Simulation summary

When zinc-blende gallium(III) arsenide (+1.2% uniaxial strain along [110]) is calculated with PBEsol, the volume is 23.2 Å³/atom. Experiment gives unstrained GaAs (F-43m) a volume of 22.59 Å³/atom (diffraction).
We ran r2SCAN on Ba2AgReO6 [No. 148] and found that its formation energy is -2.21 eV/atom.
We ran r2SCAN on NaCuP [No. 194] (no spin) and found that its density is 3.50 g/cm³, its cohesive energy is 3.10 eV/atom and its states at Fermi level is 0.64 per eV per atom.
When the (10-13) facet of BaGaGe [No. 194] is calculated with r2SCAN+rVV10, the surface energy is 0.81 J/m2.
When Ti2TaOs3Si3 [No. 46] is calculated with PBE, the density is 11.80 g/cm³, the energy above competing phases is 11 meV/atom, the cohesive energy is 7.09 eV/atom and the states at Fermi level is 0.55 per eV per atom.
When LiGeBr3 [No. 148] is calculated with PBE, the density is 3.75 g/cm³, the energy above competing phases is 37 meV/atom and the cohesive energy is 2.84 eV/atom.
We ran LDA on Co2FeGe [No. 225] and found that its formation energy is -0.13 eV/atom. In the lab, it shows a formation enthalpy of -46.39 kJ/mol (powder, 298 K, high-temperature direct synthesis calorimetry).
We ran rev-vdW-DF2 on HoHBr2 [No. 194] (remark: 4f levels left out) and found that its depth of a free layer's highest filled level below the vacuum's is 6.91 eV, its calculated excess of a free layer's least direct gap over its band gap is 0.11 eV, its calculated excess of a free layer's band gap over the crystal's is 0.41 eV and its step in the vacuum level across a free layer is 0.00 eV.
We ran HSE03 on an atomically thin sheet of gallium(II) telluride and found that its ionization energy is 5.39 eV.
We ran PBEsol on Ni3CuIn2 [P-6m2] and found that its lowest optical phonon at the zone centre (negative if imaginary) is 47.04 cm⁻¹, its resistivity from phonons at 300 K (in the basal plane) is 17.17 μΩ cm, its resistivity from phonons at 300 K (along c) is 7.373 μΩ cm, its electron-phonon coupling constant λ is 0.185 and its electrons' mean free path at 300 K is 12.85 nm.
When Ta2VO6(AsO4) [No. 8] is calculated with r2SCAN, the formation energy is -2.53 eV/atom.
When La2AlMoO6 [No. 148] is calculated with r2SCAN, the density is 6.82 g/cm³ and the cohesive energy is 6.59 eV/atom.